Calculated properties

Task: estimate the BKS (force field) result for β-cristobalite silicon dioxide in I-42d, No. 122 ((001) plane strained biaxially by +1.5%) (remark: doubtful).
Answer: E_strained − E_unstrained 3.247 meV per atom and average in-plane stress (tensile positive) 2.027 GPa

Task: estimate the DFT-PBE result for ε-tantalum mononitride in P-62m, No. 189 (remark: doubtful).
Answer: electronic DOS in a window of about ±0.2 eV centered on the Fermi energy 0.099 states/eV per atom

Task: estimate the HSE06@PBE result for boron arsenate in I-4, No. 82 (fixed BPO4 cell).
Answer: computed VBM–CBM gap 6.6 eV

Task: estimate the DFT-r2SCAN result for Ag2HgAl2Se5 in C2, No. 5.
Answer: theoretical density 5.63 g/cc and cohesive energy 3.23 eV/atom

Q: What does DFT-PBE give for Cd2MnSn2 in Imma, No. 74?
A: The mean atomic volume is 24 Å^3/atom.

Q: What does DFT-HSE06 give for Dion–Jacobson CsBa2Nb3O10?
A: The computed minimum vertical gap between the valence and conduction bands is 3.29 eV, the theoretical density is 5.65 g/cc and the ΔE vs. competing phases is -9 meV per atom.

Task: estimate the r²SCAN+rVV10 result for niobium dioxyfluoride in Amm2, No. 38.
Answer: mean atomic volume 15 Å^3/atom

Task: estimate the DFT-r2SCAN result for NaVO2(OH)2 in Fdd2, No. 43.
Answer: theoretical density 2.64 g/cc, ΔE vs. competing phases 40 meV per atom and cohesive energy 4.64 eV/atom

Task: estimate the VASP (PBEsol) result for 10^19.15 cm⁻³ B-doped silicon grown at a temperature of 1200 °C.
Answer: log₁₀ of the hole density in cm⁻³ 19.15, acceptor depth 0.0263 eV, solid solubility as log10(atoms/cm³) 20.22 and dopant supersaturation -0.360 eV

Task: estimate the DFT-r2SCAN result for vulcanite CuTe in Pmmn.
Answer: heat of formation -0.1 eV/atom
Measurements on CuTe (Pmmn) find a formation enthalpy of -23.19 kJ/mol (powder, 298 K, high-speed emf).

Task: estimate the DFT-PBEsol result for lead titanium oxide in P4mm, No. 99.
Answer: bulk modulus B 85 GPa
As measured, it has a bulk modulus of 85.7 GPa (tetragonal perovskite, X-ray diffraction).

Task: estimate the DFT-HSE06 result for LiZnP in F-43m.
Answer: computed minimum vertical gap between the valence and conduction bands 2.65 eV

Task: estimate the DFT-r2SCAN result for Ag5GaO2 in P-3m1.
Answer: theoretical density 9.07 g/cc, ΔE vs. competing phases 22 meV per atom, cohesive energy 3.55 eV/atom and density of states at the Fermi level 0.16 per eV per atom

Q: What does DFT-r2SCAN give for ordered Ta0.5Nb0.5Si in Fm-3m, No. 225?
A: The electronic DOS in a window of about ±0.2 eV centered on the Fermi energy is 0.737 states/eV per atom, the average band velocity magnitude at EF is 4.960 10⁵ m/s, the Drude ħω_p (rms average over x, y and z) is 6.234 eV and the product of resistivity and electron mean free path, averaged over directions is 7.406 10⁻¹⁶ Ω m².

Q: What does DFT-r2SCAN give for CaMgPd in Pnma, No. 62?
A: The mean atomic volume is 22 Å^3/atom.

Q: What does DFT-r2SCAN give for Ti2PtH2 in I4/mmm, No. 139?
A: The theoretical density is 9.71 g/cc, the cohesive energy is 4.59 eV/atom and the density of states at the Fermi level is 0.61 per eV per atom.

Task: estimate the HSE06@PBE result for indium sulphide in Cc, No. 9.
Answer: computed VBM–CBM gap 2.5 eV
Experimentally, In2S3 (β, I41/amd) has a band gap of 2.1 eV (indirect).

Task: estimate the MACE-MPA-0 (machine-learned potential) result for RuCuNb2 in P4/mmm.
Answer: heat of formation 0.0 eV/atom

Task: estimate the r²SCAN+U fit to orders result for Y2MnFeO6 in P2_1/c, No. 14 (transition: Néel).
Answer: molecular-field Néel point (fit to ordered spin states) 326 K, θCW (fit to energies of magnetic configurations) -355 K, width of the magnon spectrum from mapping the energies of magnetic orders onto a spin model 42 meV and magnon velocity from energy mapping 15.4 km/s

Q: What does r²SCAN+D3 give for Ba2(BH4)As in R3m, No. 160?
A: The theoretical density is 4.00 g/cc and the ΔE vs. competing phases is -42 meV per atom.

Q: What does DFT-r2SCAN give for FeNi in I41/amd?
A: The mean atomic volume is 11 Å^3/atom.
In the lab, FeNi (P4/mmm) shows a volume of 11.49 Å³/atom (diffraction).

Q: What does DFT-r2SCAN give for BaNbO3 in P6_3/mmc, No. 194?
A: The theoretical density is 6.35 g/cc, the ΔE vs. competing phases is 79 meV per atom and the cohesive energy is 6.44 eV/atom.

Q: What does DFT-r2SCAN give for AlB2-type yttrium diboride(11-20) (slab thickness = 11.5 Å)?
A: The surface energy γ is 2.1 J m⁻².

Task: estimate the r²SCAN+rVV10 result for CsNaPdP2 in Cmcm, No. 63.
Answer: heat of formation -0.6 eV/atom

Q: What does r²SCAN+rVV10 give for Ag2PtBr6 in P-31m, No. 162?
A: The theoretical density is 6.46 g/cc, the ΔE vs. competing phases is 56 meV per atom and the cohesive energy is 2.73 eV/atom.

Task: estimate the r²SCAN+rVV10, averaged at 300 K result for Ga2OSe2 in Cm, No. 8.
Answer: average hole effective mass 0.65 m₀

Q: What does DFT-PBE give for GaAl2SbAs2 in F222?
A: The mean atomic volume is 26 Å^3/atom.

Task: estimate the r²SCAN+rVV10 result for BaRhSb2 in Cmcm, No. 63.
Answer: net magnetization 0.0 μB/atom

Task: estimate the DFT-PBE result for ordered InAl0.5Ga0.5Se3 in R3, No. 146 (remark: doubtful).
Answer: electronic DOS in a window of about ±0.2 eV centered on the Fermi energy 0.015 states/eV per atom

Q: What does DFT-r2SCAN give for MgMn2 in P6_3/mmc, No. 194?
A: The heat of formation is 0.0 eV/atom.

Task: estimate the DFT-PBEsol result for AlBN2 in P-4m2.
Answer: heat of formation -1.1 eV/atom

Q: What does DFT-r2SCAN give for Mg4P6N12S in I-43m, No. 217?
A: The net magnetization is 0.0 μB/atom.